Simulation summary

- IrCdRbBr4Cl2 (C2): DFT-r2SCAN minimum optical phonon frequency ω_min at the Γ point (imaginary modes negative) 36.66 1/cm, mean electronic dielectric constant ε_∞ 3.268, polarization-averaged long-wavelength refractive index 1.808
- Ga2SiSe (I-42d), Sn incorporated on the Ga sublattice: r2SCAN with HSE06 band edges donor level (+/0) above E_v 1.40 eV, donor ionization energy (+/0) 0.35 eV, acceptor ionization energy (0/-) 1.50 eV, acceptor level (0/-) below E_c 0.26 eV
- Cu2GeSe4 (I-42m): DFT-r2SCAN real part of the dielectric function at 633 nm 2.3, ε_2 at 633 nm 1.7
- film of tetragonal TaP(001) on cubic HfB12(100): r2SCAN+rVV10 minimum atom–atom distance between film and substrate 2.15 angstrom
- Sn2Ba6OS (Fm-3m): r2SCAN+rVV10 reflectance at 450 nm 32 %, reflectance at 550 nm 42 %, reflectance at 633 nm 42 %, reflectance at 650 nm 41 %
- Al2CuSe4 (I-42m), (101) face, film 19.1 angstroms in thickness: DFT-PBEsol work function φ 5.8 eV
- 3R-copper gallium oxide, valence-band holes: HSE06 + SOC max. power factor/τ (T = 300 K) 51 ×10¹⁰ W/(m K² s), max. power factor/τ (T = 600 K) 87 ×10¹⁰ W/(m K² s), max. power factor/τ (T = 900 K) 110 ×10¹⁰ W/(m K² s)
- Tl3OAt (P63/mmc): r2SCAN+rVV10 energy above hull (E_hull) 0.0 meV/atom, mass density 9.54 g/cc, E_form (SOC) -0.552 eV per atom
- MoLa3O6 (R-3): r2SCAN+U normalized volume derivative of the magnetic moment, (V/M)(dM/dV) 0.13, modulus of hydrostatic compression 116 GPa
- Zn2OsSc3 (Cmmm): DFT-r2SCAN principal EFG component V_zz at the Zn site -0.44 ×10²¹ V/m², EFG asymmetry parameter η at the Zn site 0.29, size of the Zn NMR quadrupolar coupling C_Q 1.28 MHz, highest pure quadrupole resonance frequency of zinc 0.379 MHz
- VTiB2 (Amm2): DFT-HSE06 (remark: doubtful: it includes the strain energy of another functional's geometry) E_f -1.0 eV per atom
- SrCaCu2P2 (P-3m1): DFT-r2SCAN elastic shear modulus 54.6 GPa, elastic modulus (E) 132 GPa, ν 0.21, mass density 4.50 g/cc, modulus of hydrostatic compression 74.2 GPa, universal anisotropy index (5G_V/G_R + K_V/K_R − 6) 0.37
- C6H5NO7PbS (P-1): r2SCAN+rVV10 Pb 6p electron count per atom (filled states) 0.8, occupied Pb 6p band centre relative to the VBM -4.54 eV, C 2p electron count per atom (filled states) 2.7, occupied C 2p band centre relative to the VBM -4.97 eV, O 2p electron count per atom (filled states) 4.7, occupied O 2p band centre relative to the VBM -3.84 eV
- PdTeSe4 (C2/m): r2SCAN+rVV10 Pd 4d PDOS at E_F (states/eV/Pd atom) 0.028, Te 5s PDOS at E_F (states/eV/Te atom) 0.022, Te 5p PDOS at E_F (states/eV/Te atom) 0.041, Se 4p PDOS at E_F (states/eV/Se atom) 0.11
- magnesium hexafluorogermanate (R-3): DFT-r2SCAN elastic shear modulus 39.9 GPa, elastic modulus (E) 83.5 GPa, ν 0.05, mass density 3.68 g/cc, modulus of hydrostatic compression 25.3 GPa, universal anisotropy index (5G_V/G_R + K_V/K_R − 6) 2.7
- a-Al2O3–largely disordered La interface, with 2 interfacial O atoms per nm²: r2SCAN with HSE06 band edges (remark: a learned potential made the glass; doubtful) E_F − E_v at the interface 5.089 eV
- Li6PO5Br (F-43m), +1.5% biaxial strain in (001), no Poisson relaxation: HSE06+BSE ground-state direct-exciton binding energy 0.853 eV, energy of the first bright exciton 6.053 eV, index of refraction at 589 nm (excitons included) 1.770
- KUB2O6 (R-3): r2SCAN+U calculated direct band gap 2.44 eV, calculated band gap with SOC 2.28 eV
- HfRb2Se3 (C2/c): r2SCAN+rVV10 static dielectric constant for point-charge screening 8.9
- MoWS4 (Amm2), S on the W site: r2SCAN+rVV10 with HSE06 band edges unpaired electron count at charge 0 0.00, unpaired electron count at charge -1 1, unpaired electron count at charge -2 0.00
- amorphous In59Zn34Ga7 oxide: r2SCAN with HSE06's shift (remark: a learned potential made the glass) n at 633 nm 2.125
- film of tetragonal MgF2(101) on hexagonal MoS2(0001): r2SCAN+rVV10 ideal work of separation 0.284 J/m^2, minimum atom–atom distance between film and substrate 3.00 angstrom, interface dipole Δ 0.190 eV
- 3R-MoTe2 (R3m), Re on Mo's site: r2SCAN+rVV10 with HSE06 band edges 0–0 transition energy for hole capture starting from charge state 0 0.88 eV, relaxation energy for hole capture in charge state 0 0.17 eV, avg. phonon energy (h⁺ capture at q = 0) 14 meV, Huang–Rhys factor S (lower bound, hole capture, q = 0) 12.1, classical barrier for nonradiative hole capture in charge state 0 0.72 eV, free-to-bound emission peak (radiative hole capture, initial q = 0) 0.71 eV
- film of cubic Si(110) on half-Heusler ZrCoBi(110): r2SCAN+rVV10 ideal work of separation 2.44 J/m^2, minimum atom–atom distance between film and substrate 2.25 angstrom, interface dipole Δ 1.21 eV
- Sc8AlInBi2N4 (Imm2), +1% biaxial strain in the (001) plane: DFT-r2SCAN cell parameter a 3.354 angstrom, cell parameter along the b axis 29.12 angstrom, lattice parameter c 5.706 angstrom, mass density 5.812 g/cc, average nearest-neighbour interatomic distance 2.450 angstrom, shortest In nearest-neighbour distance 3.114 angstrom
- CsCl-type cesium bromide: vdW-DF3-opt2 isotropic shear modulus 10.8 GPa, tensile modulus (isotropic) 26.9 GPa, polycrystalline Poisson's ratio ν 0.243, single-crystal elastic constant C11 32.7 GPa, single-crystal elastic constant C12 9.9 GPa, single-crystal elastic constant C13 9.9 GPa [measured: shear modulus 8.85 GPa (CsCl structure, polycrystal, 298 K, Voigt-Reuss-Hill average of single-crystal constants, from single-crystal elastic constants), Young's modulus 22 GPa, Poisson's ratio 0.27 (isotropic value compiled from measured elastic data), C11 30 GPa (single crystal, 298 K, adiabatic), C12 8.07 GPa (CsCl type, single crystal, 298 K)]
- Sr2CuSi (R3m), (11-20) surface, 10.4 Å film: DFT-HSE06 D(E) averaged from about 0.2 eV below to about 0.2 eV above E_F 0.464 states/eV per atom
- GeMo2Te5 (R3m): optB86b-vdW total magnetic moment per atom 0.0 μB per atom
- Zn4SSe3 (P3m1), P = 6 GPa: DFT-r2SCAN calculated E_g (direct) 2.264 eV
- Bi2Ca4O9 (P-3c1): DFT-r2SCAN cell volume per atom 14 Å³ per atom
- InRuO4 (P21/c): r2SCAN and HSE06 wavenumber of the highest-lying longitudinal polar phonon 779 1/cm
- Tl3LiSb2Se6 (C2/m): r2SCAN+rVV10 Bader partial charge averaged over Li sites 0.90 e, Bader partial charge averaged over Tl sites 0.57 e, Bader partial charge averaged over Sb sites 1.05 e, Bader partial charge averaged over Se sites -0.79 e